Calculated properties

* A15 Ta3Sb: r²SCAN volume per atom 18.3 Å^3/atom; vs lab value: volume 18.24 Å³/atom (diffraction)
* LiBH4 (lithium borohydride) (P42/nmc, tetragonal): r²SCAN+D4 total magnetic moment per atom 0.00 μ_B/atom
* KPbIF4 (I4mm, tetragonal): r²SCAN theoretical density 5.17 g/cm3, cohesive energy (E_coh) 3.41 eV/atom
* Hf3CBi (Cmcm): r²SCAN, for the best-conducting or the mean polarisation lowest plasmon resonance energy (max-conductivity or avg. polarization) 18.50 eV
* frankdicksonite (barium fluoride): BLYP+D3 (remark: doubtful) directionally averaged hole effective mass (harmonic mean) 3.889 m0
* ordered Mg0.5Zn0.5GeO3 (Cm, monoclinic): GGA-PBEsol (remark: doubtful) directionally averaged hole effective mass (harmonic mean) 1.892 m0
* Zn2P2Se6 (zinc phosphorus triselenide) (R-3, rhombohedral): HSE06+D3 volume per atom 21.6 Å^3/atom
* ScThB2N2 (Amm2): r²SCAN theoretical density 7.54 g/cm3, cohesive energy (E_coh) 6.62 eV/atom, DOS(E_F) 0.174 per eV per atom
* Na2AgBr3 (P-3m1, trigonal): optB86b-vdW computed E_g 1.78 eV
* Bi2Te3-type indium(III) telluride: r²SCAN+rVV10 formation energy -0.37 eV/atom; vs lab value: In2Te3 (cubic, F-43m): formation enthalpy -191.6 kJ/mol (298 K)
* W2AlB6 (R-3m, rhombohedral): r²SCAN TD-DFT optical penetration depth δ_p at λ = 30.4 nm 28.2 nm, TD-DFT optical penetration depth δ_p at λ = 58.4 nm 6.9 nm, reflectivity at 30.4 nm (TDDFT) 0.38 %, reflectivity at 58.4 nm (TDDFT) 44.1 %
* Co2TeSeBr2 (Pmm2, orthorhombic): r²SCAN+rVV10 formation energy -0.31 eV/atom
* ordered Sn0.5Ge0.5ClF (P21, monoclinic): r²SCAN+rVV10 highest zone-centre vibrational wavenumber excluding the longitudinal-optical (LO) shift 444 cm⁻¹, phonon frequency ω of the strongest Raman-active mode with 120 < ω < 400 cm⁻¹ 239 cm⁻¹, differential Raman cross-section per unit volume of the most intense peak between 120 and 400 cm⁻¹ 222.5 10⁻⁹ per cm and steradian, combined scattering efficiency of all Raman peaks from 120 to 400 cm⁻¹ (longitudinal optical phonons omitted) 951.2 10⁻⁹ per cm and steradian, area of the strongest Raman peak at 120–400 cm⁻¹ normalized to the total area above 50 cm⁻¹ (LO phonons omitted) 16 %
* CaNi2As2 (I4/mmm): vdW-DF volume per atom 18.0 Å^3/atom
* Rb4(TeO3)Te (P3m1, trigonal): r²SCAN volume per atom 29.2 Å^3/atom
* ordered Hf0.5Ti0.5O2 (P2/c, monoclinic): GGA-PBE formation energy -3.23 eV/atom; vs lab value: HfTiO4 (orthorhombic alpha-PbO2 type, disordered, Pbcn): formation enthalpy -2034 kJ/mol (powder, 298 K, oxide-melt solution calorimetry with tabulated oxide enthalpies)
* EuHPO4 (P21/m, monoclinic): r²SCAN+rVV10 formation energy -2.58 eV/atom
* NaLuF4 (sodium lutetium fluoride) (P21/c, monoclinic): r²SCAN static ε_r 8.1
* HgZnS2 (P3m1), -3.6% biaxial strain in the (0001) plane, other dimensions held: PET-OMat-S+D3(BJ) (machine-learned potential) frequency of the lowest Γ-point optical mode (negative values denote imaginary frequencies) 26.92 cm⁻¹
* TaTe2 (P21/m): r²SCAN+rVV10 theoretical density 8.94 g/cm3, decomposition energy ΔE_d (compound minus competing phases) 35 meV per atom, cohesive energy (E_coh) 4.84 eV/atom, DOS(E_F) 0.51 per eV per atom; vs lab value: TaTe2 (C2/m): density 9.4 g/cm³
* ZrPbS (P4/nmm, tetragonal), (001) in-plane biaxial strain of -4.5%: GGA-PBE computed E_g 0.00 eV
* fluorite-type strontium chloride, -3% [111] uniaxial strain: GGA-PBEsol frequency of the lowest Γ-point optical mode (negative values denote imaginary frequencies) 137.7 cm⁻¹, direction-averaged lattice contribution to the thermal conductivity at 300 K 2.712 W/mK, lattice thermal conductivity perpendicular to the c axis at 300 K 2.600 W/mK, κ_L along the c axis at 300 K 2.936 W/mK, mean κ_lat of the monoisotopic crystal at T = 300 K 2.730 W/mK; vs lab value: unstrained SrCl2 (Fm-3m): thermal conductivity 2.3 W/(m K) (300 K), thermal conductivity 2.2074 W/(m K) (ceramic, 299.01 K, hot pressed with 3 vol% TiO2, corrected for TiO2 and radiation, radial heat flow)
* EuB2OF6 (P1, triclinic): r²SCAN formation energy -3.32 eV/atom
* Na2PdBr6 (P-31m, trigonal): r²SCAN+rVV10 theoretical density 3.95 g/cm3, cohesive energy (E_coh) 2.67 eV/atom